| Crystal | Space group | Functional | Bulk modulus [GPa] | lab value |
|---|---|---|---|---|
| CuSr2GeSi2 | Pmm2 | r²SCAN+rVV10 | 65 | - |
| HfScAs2 | I41/amd | r2SCAN | 113 | - |
| BaPdCuSi | R3m | PET-MAD-S 1.6 (machine-learned potential) | 62 | - |
| Co5Fe3 | P4/mmm | r2SCAN | 199 | - |
| BaThP2O8 | C2/c | r2SCAN | 75 | - |
| AlYCaSiO6 | Pc | r2SCAN | 211 | - |
| Nb7C6 | R-3 | PBEsol | 262 | - |
| CsCl-type CuSc | - | PBEsol | 98 | - |
| GaIrRhSc | Pmmm | r2SCAN | 193 | - |
| ordered SnPbSe0.5Te1.5 | I4/mmm | PET-OMAD-S (machine-learned potential) | 41 | - |
| InTa4GeC2 | P-6m2 | r2SCAN | 202 | - |
| CrMo6Ta | Cmmm | r2SCAN | 260 | - |
| KCu7S4 | P1 | r2SCAN | 53 | - |
| Lu2Sr3O5Te | P4/mmm | SevenNet-l3i5 (machine-learned potential) | 79 | - |
| SrCaAlSi2 | Pnma | PBEsol | 58 | - |
| Na2SbO3F | I4mm | PBEsol+D3 | 84 | - |
| HoVO4 | I41/amd | r²SCAN0 | 155 | bulk modulus 143 GPa (powder, high-pressure X-ray diffraction in argon) |
| MnCa3C4 | C2/m | MACE-MPA-0 (machine-learned potential) | 60 | - |
| Bi4Rh2Mg | R-3m | r²SCAN+rVV10 | 80 | - |
| Zn3AgY4 | R-3m | r2SCAN | 67 | - |
| Co4V3TiGe4 | Pm | MACE-MPA-0 (machine-learned potential) | 178 | - |
| ordered Hf0.5Zr1.5Sn | P-4m2 | r2SCAN | 108 | - |
| disodium hydrogen phosphate (Na2HPO4) | P21/c | r2SCAN | 49 | - |
| Al2SrTe4 | P4/nbm | r²SCAN+rVV10 | 29 | - |
| Ti2IrSe6 | C2/m | r²SCAN+rVV10 | 39 | - |
| GaRhCuTi | F-43m | PET-OMAD-S (machine-learned potential) | 168 | - |
| Au4NbCd3 | P4/mmm | PBEsol | 133 | - |
| BeSiO3 | C2/m | r2SCAN | 230 | - |
| Na2BiAsS4 | P1 | r²SCAN+rVV10 | 24 | - |
| SnBa2S4 | Ama2 | MACE-MPA-0 (machine-learned potential) | 27 | - |
| PtSr2Ge2 | C2/m | r2SCAN | 56 | - |
| ordered Cd0.25Zn0.75S0.5Se0.5 | Amm2 | PBEsol | 67 | - |